rock-salt CZr [Fm-3m], at 4 GPa / PET-OMAD-S (machine-learned potential) / direction-averaged CLTE at 300 K 4.747 ppm/°C / Grüneisen constant γ at 300 K 1.308 / isobaric heat capacity Cp at T = 300 K 37.80 J/(mol K) / entropy at 298.15 K 33.78 J/(mol K); vs measured: CZr (Fm-3m) at ambient pressure: linear thermal expansion coefficient = 6.73 10⁻⁶/K (293 to 1373 K), heat capacity = 37.899 J/(mol K) (single crystal, 298.15 K); CZr (cubic, Fm-3m) at ambient pressure: standard entropy = 33.3 J/(mol K) (298 K)
stishovite (O2Si) [P42/mnm], at 4 GPa / PBEsol / lowest zone-center optical phonon frequency (negative if imaginary) 211.7 1/cm / direction-averaged CLTE at 300 K 3.764 ppm/°C / α⊥c(300 K) 4.669 ppm/°C / CTE ∥ c at 300 K 1.955 ppm/°C / Grüneisen constant γ at 300 K 1.166 / isobaric heat capacity Cp at T = 300 K 41.82 J/(mol K); vs measured: O2Si (P42/mnm) at ambient pressure: Grüneisen parameter = 1.68 (polycrystal, 298 K, thermal Gruneisen parameter from measured heat capacity); O2Si (stishovite, P42/mnm) at ambient pressure: linear thermal expansion coefficient = 8 10⁻⁶/K (along a, 291 to 773 K), linear thermal expansion coefficient = 7.8 10⁻⁶/K (along a, 300 K), linear thermal expansion coefficient = 4.1 10⁻⁶/K (along c, 298 to 673 K), heat capacity = 42.99 J/(mol K) (298 K)
titanium oxide Ti2O [Pnnm] / a learned potential, harmonic, at constant volume, on a structure that the potential relaxed and DFT didn't / harmonic phonon heat capacity at 298 K calculated with a machine-learned potential 60.0 J/(mol K)
potassium sodium antimonide K2NaSb [F-43m], element: Na / PBEsol, harmonic, at constant volume / harmonic lattice specific heat at 298 K computed with the PBEsol functional 97.6 J/(mol K)
sodium beryllium fluoride Na3BeF5 [P4/nmm] / a learned potential, harmonic, on a structure that the potential relaxed and DFT didn't / ω_upper/ω_lower of the lowest phonon gap (MLIP, 1 if none) 1.06 / MLIP zero-point energy E_ZPE 57.3 meV/atom / S_vib (298 K, MLIP) 214.2 J/(mol K)
BaInPbH [P3m1], element: Ba / r2SCAN, harmonic, at constant volume / harmonic heat capacity at 298 K by r2SCAN 83.2 J/(mol K)
Na2LiBeF5 [P4/nmm], element: Li / a learned potential, harmonic, on a structure that the potential relaxed and DFT didn't / ω_upper/ω_lower of the lowest phonon gap (MLIP, 1 if none) 1.03 / MLIP zero-point energy E_ZPE 61.4 meV/atom / S_vib (298 K, MLIP) 194.4 J/(mol K) / Li-projected average phonon frequency ⟨ω⟩ (ML potential) 346 1/cm / rms displacement of Li along one axis at 298 K from a machine-learned potential 0.130 Å
Ba2SeTe [P4/mmm] / LDA / direction-averaged CLTE at 300 K 14.09 ppm/°C / Grüneisen constant γ at 300 K 1.525 / isobaric heat capacity Cp at T = 300 K 100.00 J/(mol K) / entropy at 298.15 K 190.60 J/(mol K)
AlB2-type B2V [P6/mmm] / PET-OMAD-S (machine-learned potential) / entropy at 298.15 K 31.83 J/(mol K); vs measured: standard entropy = 30.12 J/(mol K) (298.15 K)
TaMo2 [I4/mmm] / PBEsol / lowest zone-center optical phonon frequency (negative if imaginary) 168.2 1/cm / direction-averaged CLTE at 300 K 4.842 ppm/°C / α⊥c(300 K) 4.758 ppm/°C / CTE ∥ c at 300 K 5.008 ppm/°C / Grüneisen constant γ at 300 K 1.548 / isobaric heat capacity Cp at T = 300 K 71.13 J/(mol K)
gadolinium fluoride GdF3 [P63/m] / r2SCAN, quasi-harmonic to first order, at constant pressure, with the electrons' part, if any / r2SCAN isobaric heat capacity at 300 K 87.6 J/(mol K); vs measured: GdF3 (Pnma): heat capacity = 88.4 J/(mol K) (298.15 K)
rock-salt ClCs [Fm-3m] / LDA / direction-averaged CLTE at 300 K 26.38 ppm/°C / Grüneisen constant γ at 300 K 1.458 / isobaric heat capacity Cp at T = 300 K 50.74 J/(mol K) / entropy at 298.15 K 99.92 J/(mol K); vs measured: ClCs (B2, Pm-3m): linear thermal expansion coefficient = 49.5 10⁻⁶/K (303 to 348 K); ClCs (ClCs structure, Pm-3m): Grüneisen parameter = 1.98 (low-temperature limit (T to 0 K)); ClCs (sII): heat capacity = 52.5 J/(mol K) (298.15 K); ClCs (α, cubic): standard entropy = 101 J/(mol K)
face-centered cubic Pd, at 6 GPa / PET-OMAD-S (machine-learned potential) / direction-averaged CLTE at 300 K 9.100 ppm/°C / Grüneisen constant γ at 300 K 2.188 / isobaric heat capacity Cp at T = 300 K 24.08 J/(mol K) / entropy at 298.15 K 33.76 J/(mol K); vs measured: Pd (Fm-3m): heat capacity = 6.1 cal/(mol K) (293 K, constant pressure); Pd (Fm-3m) at ambient pressure: standard entropy = 37.6 J/(mol K) (298.15 K, evaluated compilation); Pd (fcc, Fm-3m) at ambient pressure: linear thermal expansion coefficient = 11.1 10⁻⁶/K (293 to 373 K), Grüneisen parameter = 2.23 (298 K, from expansion, compressibility and heat capacity)
Cu-Al compound CuAl3 [I4/mmm] / PET-OMAD-S (machine-learned potential) / entropy at 298.15 K 129.12 J/(mol K)
Ta-Ru compound TaRu3 [Pm-3m] / PET-OMAD-S (machine-learned potential) / lowest zone-center optical phonon frequency (negative if imaginary) 133.1 1/cm / direction-averaged CLTE at 300 K 7.260 ppm/°C / Grüneisen constant γ at 300 K 2.296 / isobaric heat capacity Cp at T = 300 K 96.16 J/(mol K) / entropy at 298.15 K 133.36 J/(mol K)
molybdenum nickel boride MoNiB2 [Pnma] / PBEsol, quasi-harmonic to first order, at constant pressure, with the electrons' part, if any / isobaric heat capacity Cp at 300 K (PBEsol) 74.4 J/(mol K)